Simulation summary

* YAgSi (Pnma): r2SCAN N(E$_{F}$) 0.12 per eV per atom
* YIrP2 (I-4m2): LDA atomic volume 18 Å³/atom
* Mg2Ir5B2As (P4/mbm): r2SCAN ratio of absorption cross-section to particle volume for a small sphere suspended in water at wavelengths of 400 to 700 nm 13 μm²/μm³, ratio of absorption cross-section to particle volume for a small sphere suspended in water at wavelengths of 700 to 1350 nm 6.5 μm²/μm³
* Ba2MnAlN3 (P-1): r2SCAN atomic volume 17 Å³/atom
* Ga on H-terminated diamond(111): r²SCAN with HSE06 band edges (remark: this method failed its lab check) electron Schottky barrier 4.82 eV, hole Schottky barrier 0.47 eV
* NiCu$_{2}$ (P$\bar{3}$m1): MEAM (force field) lowest zone-center optical phonon frequency (negative if imaginary) 101.3 cm-1
* V$_{2}$WRh (P4/mmm), (110) slab, 8.6 Å thick layer: r²SCAN+SOC (remark: doubtful: it includes the strain energy of another functional's geometry) surface energy 2.7 J/m^2
* LiCaLaWO$_{6}$ (P2$_{1}$): a hybrid's calculation of manganese's light (HSE06 ΔSCF on r²SCAN+U's structure, scaled to measurement) emission energy E$_{em}$ of Mn²⁺ 1.87 eV
* Nb$_{5}$FeRu$_{10}$B$_{4}$ (P4/m): r2SCAN magnetic moment 0.0 μB/atom
* Pd$_{6}$Cu$_{5}$Zn (Cmmm): r2SCAN bulk modulus 172 GPa
* Cu$_{2}$MnO$_{4}$ (I4$_{1}$/amd): HSE06 calculated band gap 1.4 eV
* glassy Si$_{17.6}$B$_{10.9}$Ti$_{6.7}$O$_{64.9}$: r²SCAN+rVV10 (remark: a learned potential made the glass; this method failed its lab check; its conductivities tend to be low) diffuson thermal conductivity (Allen-Feldman) at 300 K 0.734 W m⁻¹ K⁻¹, thermal diffusivity at 300 K 0.415 mm²/s